First-principles data

## Ta3TiC4 (space group Pm-3m, cubic)
r²SCAN results
bulk modulus: 323 GPa

## UNa2S3 (space group C2/m, monoclinic)
r²SCAN results
bulk modulus: 41 GPa

## Ga2Ni3Ge (space group P6/mmm, hexagonal)
r²SCAN results
bulk modulus: 149 GPa

## AlLa4SiNO8 (space group P21/c, monoclinic)
r²SCAN results
bulk modulus: 120 GPa

## SnMg3Cs2P4 (space group Ibam, orthorhombic)
r²SCAN results
bulk modulus: 27 GPa

## Bi3Ba6O (space group Cmc21, orthorhombic)
r²SCAN+rVV10 results
bulk modulus: 23 GPa

## ordered PbSe0.75S0.25 (space group P4/mmm, tetragonal)
r²SCAN+rVV10 results
bulk modulus: 56 GPa

## Pd5Sr7 (space group C2/m, monoclinic)
r²SCAN results
bulk modulus: 32 GPa

## Ga2InSr2 (space group C2/m, monoclinic)
r²SCAN results
bulk modulus: 39 GPa

## Sc4Bi3SbSe4 (space group I4mm)
PBEsol results
bulk modulus: 56 GPa

## Y6AsS5 (space group C2/m, monoclinic)
r²SCAN results
bulk modulus: 96 GPa

## Nb2HfSb (space group Cmcm, orthorhombic)
r²SCAN results
bulk modulus: 153 GPa

## In3Au3Pt3Cu (space group P3m1, trigonal)
PET-OMat-S (machine-learned potential) results
bulk modulus: 114 GPa

## Sr5Ge2 (space group C2/c, monoclinic)
r²SCAN results
bulk modulus: 23 GPa

## Ir3NiY4 (space group Pmmm, orthorhombic)
r²SCAN results
bulk modulus: 125 GPa

## GaLa12Si5 (space group Immm, orthorhombic)
r²SCAN results
bulk modulus: 43 GPa

## PbBO3 (space group R-3, rhombohedral)
r²SCAN results
bulk modulus: 108 GPa

## K2NiF4-type Ca2SiO4 (space group I4/mmm)
r²SCAN results
bulk modulus: 171 GPa
expt.: Ca2SiO4 (P21/c): bulk modulus 103 GPa (powder)

## magnesium metavanadate (space group Cmce, orthorhombic)
r²SCAN+rVV10 results
bulk modulus: 49 GPa

## PtGeS (space group P213)
r²SCAN results
bulk modulus: 147 GPa

## RhV4Nb (space group F-43m, cubic)
PBEsol results
bulk modulus: 206 GPa

## Pd2LaSrP2 (space group P63/mmc, hexagonal)
r²SCAN results
bulk modulus: 91 GPa

## Hf5BN4 (space group I4/m, tetragonal)
r²SCAN results
bulk modulus: 255 GPa

## ordered Ba0.8Ca0.2Te (space group R-3m, rhombohedral)
PBEsol results
bulk modulus: 34 GPa

## Pb2DyTaO6 (space group P21/c)
r²SCAN results
bulk modulus: 110 GPa

## AlZnMn4C2 (space group P-6m2, hexagonal)
r²SCAN results
bulk modulus: 146 GPa

## Zr5Si2Te2 (space group Cmce, orthorhombic)
r²SCAN results
bulk modulus: 109 GPa

## ZnBeO2 (space group I-42d)
r²SCAN+rVV10 results
bulk modulus: 186 GPa

## Pd4P5S3 (space group P21, monoclinic)
r²SCAN results
bulk modulus: 88 GPa

## tungsten(VI) oxide (space group Pbcm, orthorhombic)
r²SCAN results
bulk modulus: 161 GPa
expt.: WO3 (P21/c): bulk modulus 27 GPa

## L12 ZrPt3 (space group Pm-3m)
r²SCAN+rVV10 results
bulk modulus: 251 GPa

## SnCdCu2Se3S (space group Cm, monoclinic)
r²SCAN results
bulk modulus: 63 GPa